DFT results

Task: estimate the DFT-r2SCAN result for lanthanum magnesium aluminate (LaMgAl11O19) (space group #186).
Answer: nearest neighbours (Al–O) 1.77 Å, nearest neighbours (Mg–O) 1.91 Å and nearest neighbours (La–O) 2.65 Å

Task: estimate the DFT-r2SCAN result for AcAmZr2O7 (space group Imma).
Answer: net magnetic moment 0.55 μB per atom

Task: estimate the r2SCAN+SOC result for p-type carriers in SrCaGaGeN (space group #11) (remark: The undoped crystal's own electrons and holes change the coefficient by 10 μV/K or more up to 10¹⁸ per cm³ at 300 K, up to 10¹⁹ at 600 K and up to 10²⁰ at 900 K, and the second set's often at heavier doping and lower temperature too. Those values hang on the gap, and on giving electrons and holes the same relaxation time. r2SCAN usually makes a gap too narrow. HSE06 gives these bands a gap of 0.49 eV).
Answer: Seebeck coefficient at 600 K (doping 1e+18 per cm³) 129 μV/K, Seebeck coefficient at 600 K (doping 1e+19 per cm³) 190 μV/K, Seebeck coefficient at 600 K (doping 1e+20 per cm³) 141 μV/K and Seebeck coefficient at 600 K (doping 1e+21 per cm³) 35 μV/K

Q: What does DFT-PBEsol give for In6WO12 (space group #148)?
A: The volume is 12.4 Å³ per atom.
Measurements on it find a volume of 12.19 Å³/atom (diffraction).

Q: What does DFT-r2SCAN give for manganese fluorotitanate (MnTiF6) (space group #148)?
A: The net magnetic moment is 0.62 μB per atom.

Q: What does DFT-r2SCAN give for TaFe2Ru (space group F-43m)?
A: The states at the Fermi level per eV per atom of its element (Ta 5d) is 0.29, the states at the Fermi level per eV per atom of its element (Fe 3d) is 0.19 and the states at the Fermi level per eV per atom of its element (Ru 4d) is 0.15.

Task: estimate the r2SCAN+rVV10 result for BaAu2Bi2 (space group #11).
Answer: elastic constant (C46) -1.8 GPa

Task: estimate the r2SCAN+rVV10 with HSE06 band edges result for I-42d CuGaSe2(110) on Fd-3m Si(100), fit 3.
Answer: valence offset (film less substrate) -0.126 eV and conduction offset (film less substrate) 0.122 eV

Task: estimate the DFT-r2SCAN result for amorphous boron silicon aluminum oxide (B0.58Si0.27Al0.15O1.635) (remark: a learned potential made the glass).
Answer: static dielectric constant 4.072

Task: estimate the r2SCAN+rVV10 result for Rb2HgNp3S8 (space group #160).
Answer: mean electron effective mass 11.00 electron masses

Q: What does DFT-PBE give for rock-salt lithium chloride (space group #225)?
A: The TO phonon at Γ is 167 cm⁻¹.
As measured, it has a zone-centre TO phonon of 191 cm⁻¹ (table mostly at 300 K).

Q: What does DFT-r2SCAN give for Ba3In2PaO9 (space group #164)?
A: The field gradient Vzz (In) is -0.22 ×10²¹ V/m², the field gradient's asymmetry (In) is 0.00, the quadrupole coupling size (In) is 4.10 MHz and the highest NQR line (In) is 0.683 MHz.

Q: What does r2SCAN+rVV10 give for Y3BiO6 (space group #148)?
A: The density is 6.15 g/cm³, the energy above competing phases is 49 meV/atom and the cohesive energy is 6.50 eV/atom.

Task: estimate the DFT-r2SCAN result for Ba2Mg4AgIn3 (space group #115).
Answer: reflectance (450 nm) 52 %, reflectance (550 nm) 46 %, reflectance (633 nm) 56 % and reflectance (650 nm) 58 %

Q: What does r2SCAN+SOC give for free carriers (electrons) in LuPt2B (space group #180) (remark: The undoped crystal's own electrons and holes change the coefficient by 10 μV/K or more up to 10²⁰ per cm³ at 300 K, up to 10²¹ at 600 K and up to 10²¹ at 900 K, and the second set's often at heavier doping and lower temperature too. Those values, of which some even have their sign reversed, hang on the overlap, and on giving electrons and holes the same relaxation time. r2SCAN can close a real gap. HSE06 gives these bands no gap)?
A: The highest power factor over relaxation time (300 K) is 4.6 ×10¹⁰ W/(m K² s), the highest power factor over relaxation time (600 K) is 13 ×10¹⁰ W/(m K² s) and the highest power factor over relaxation time (900 K) is 21 ×10¹⁰ W/(m K² s).

Task: estimate the BLYP result for CdSb-type zinc monoarsenide.
Answer: lattice constant a 5.969 Å, lattice constant b 7.445 Å and lattice constant c 7.828 Å
As measured, it has a = 5.661, b = 7.277, c = 7.56 Å (100 K, diffraction, on the paper's own axes).

Q: What does DFT-r2SCAN give for Sc3HfCu2 (space group #99)?
A: The electrons per atom (filled shells, Sc 3d) is 1.9, the band centre from the Fermi level (filled shells, Sc 3d) is -1.25 eV, the electrons per atom (filled shells, Hf 5d) is 3.2, the band centre from the Fermi level (filled shells, Hf 5d) is -1.50 eV, the electrons per atom (filled shells, Cu 3d) is 9.7 and the band centre from the Fermi level (filled shells, Cu 3d) is -3.34 eV.

Task: estimate the DFT-PBEsol result for AlB2-type tantalum diboride (space group #191) (+2.4% (10-10) biaxial strain).
Answer: lowest optical phonon at the zone centre (negative if imaginary) 349.1 cm⁻¹

Q: What does r2SCAN+rVV10 give for SiO2(101) [P4_12_12] (distorted by relaxation)/hexagonal Ti(0001) (remark: this method missed its lab check)?
A: The static permittivity of the film along the normal is 4.08.

Task: estimate the DFT-r2SCAN result for SrNiZn (space group #187).
Answer: field gradient Vzz (Sr) -4.53 ×10²¹ V/m², field gradient's asymmetry (Sr) 0.00, quadrupole coupling size (Sr) 33.4 MHz, highest NQR line (Sr) 5.56 MHz, field gradient Vzz (Ni) 1.13 ×10²¹ V/m² and field gradient's asymmetry (Ni) 0.00

Task: estimate the r2SCAN with HSE06 band edges result for Al on Hf's site in HfGe2O6 (space group C2/c).
Answer: transition level above valence band (+1/0) 0.97 eV, transition level below conduction band (+1/0) 5.00 eV, transition level above valence band (0/-1) 1.55 eV and transition level below conduction band (0/-1) 4.42 eV

Task: estimate the PET-OMat-S (machine-learned potential) result for CaNi3ZnAl (space group #10) (uniaxial [100] strain of -1.5%).
Answer: lowest optical phonon at the zone centre (negative if imaginary) 120.8 cm⁻¹

Q: What does DFT-r2SCAN give for YbGa2Al2 (space group I4/mmm)?
A: The nearest neighbours (Ga–Ga) is 2.43 Å, the nearest neighbours (Ga–Al) is 2.58 Å and the nearest neighbours (Yb–Ga) is 3.20 Å.

Q: What does DFT-r2SCAN give for MgZn2SeTe2 (space group #44)?
A: The static dielectric constant is 9.3.